With DFT (PBEsol), we obtain for orthorhombic PbCdTe2 (space group Pmc21) a lowest optical phonon at the zone centre (negative if imaginary) of 12.00 cm⁻¹, a mean electronic relative permittivity of 9.694 and a long-wavelength refractive index (mean over directions) of 3.113.
Calculations on tetragonal Ag5FCl4 (space group I4/mmm) with WC yield a hole mass (harmonic mean over directions) of 1.941 m_e.
With r2SCAN meta-GGA, we obtain for hexagonal Mo4InGaC2 (space group P-6m2) a plasma frequency of 4.70 eV, a rms Fermi velocity of 4.47 ×10⁵ m/s, a resistivity times mean free path of 10.6 ×10⁻¹⁶ Ω m², a lowest plasma frequency of 1.79 eV, a highest plasma frequency of 5.61 eV and a resistivity times mean free path along best axis of 7.52 ×10⁻¹⁶ Ω m².
Calculations on the (010) surface of triclinic ordered Hf0.5Ti0.5O2 (space group P-1) (O-terminated, with O and Ti beneath, from the bulk band edges) with r2SCAN meta-GGA yield a surface ionization energy of 7.92 eV.
Calculations on tetragonal SrMg2RuGa (space group P4/mmm) with r2SCAN meta-GGA yield a field gradient Vzz (Sr) of -0.56 ×10²¹ V/m², a field gradient's asymmetry (Sr) of 0.00, a quadrupole coupling size (Sr) of 4.12 MHz, a highest NQR line (Sr) of 0.686 MHz, a field gradient Vzz (Mg) of -3.39 ×10²¹ V/m² and a field gradient's asymmetry (Mg) of 0.22.
Calculations on MoO3-II (space group P21/m) with r2SCAN+rVV10 yield an isochoric specific heat at 298 K of 0.498 J/(g K).
With GFN1-xTB (tight binding), we obtain for 2H-WS2 (space group P63/mmc) (+1% uniaxial strain along [11-20]) (remark: doubtful: it relaxed to a cell whose proportions differ from the given one's by over 8%) an energy relative to the unstrained cell of 1.008 meV/atom and a uniaxial stress, positive in tension of 1.872 GPa.
With HSE06@PBE, we obtain for tetragonal GaB2N2P (space group I-4m2) a calculated smallest direct gap of 1.885 eV.
Calculations on wulfenite (PbMoO4) with r2SCAN meta-GGA yield a volume of 15.0 Å³/atom. Experiment gives it a volume of 14.90 Å³/atom (diffraction).
Calculations on a neutral Bi vacancy defect (VBi) in orthorhombic YBiO3 (space group Pnma) (Bi-rich chemical potentials) with r2SCAN meta-GGA yield a change of net moment of 1 μB.
Calculations on FrAcPo2 (space group Fm-3m) with HSE06 hybrid DFT yield a calculated least direct gap of 1.24 eV and a calculated band gap with spin-orbit coupling of 0.62 eV.
With r2SCAN meta-GGA, we obtain for trigonal PdPt2Sn6 (space group P-3m1) a unscreened plasma energy of free electrons of 5.73 eV, a least unscreened plasma energy over polarisations of 5.41 eV, a lowest plasmon of 13.73 eV, a sunlight absorbed by an opaque piece of 36 %, a daylight through a 10 nm film of 16 % and a width of hyperbolic range of 0.00 eV.
Calculations on R-3c Zr3O(11-23) on Fm-3m NbC(100) with r2SCAN+rVV10 yield a work of separation of 3.62 J/m², a shortest distance across of 2.22 Å and a contact potential of 0.12 eV.
Calculations on monoclinic CrBr2·2H2O (space group C2/m) with HSE06 hybrid DFT yield a calculated band gap of 2.82 eV.
Calculations on Ba2VSi2O8 (space group P4bm) with r2SCAN meta-GGA yield an energy of formation of -3.14 eV/atom.
With r2SCAN meta-GGA, we obtain for amorphous Hf58Zr34Ti8 oxide (remark: a learned potential made the glass) a static dielectric constant of 20.292.